Simulation summary

Compound & Space group & expt. & Theory & Result \\
\hline
ordered BaTe0.75S0.25 & #47 & - & HSE & theoretical minimum direct energy gap 2.27 eV; bandgap calculated with spin–orbit coupling (SOC) 2.04 eV; theoretical minimum direct band gap with spin-orbit coupling 2.04 eV \\
SrNb2O6 & #55 & SrNb2O6 (P21/c): band gap = 4.18 eV (powder, UV-vis diffuse reflectance absorption edge) & HSE & theoretical minimum direct energy gap 4.58 eV; bandgap calculated with spin–orbit coupling (SOC) 4.12 eV \\
CdVO3 & #74 & - & r2SCAN+U & theoretical minimum direct energy gap 1.96 eV \\
Cs2HfBi2 & Ibam & - & HSE & theoretical minimum direct energy gap 0.72 eV; bandgap calculated with spin–orbit coupling (SOC) 0.53 eV; theoretical minimum direct band gap with spin-orbit coupling 0.62 eV \\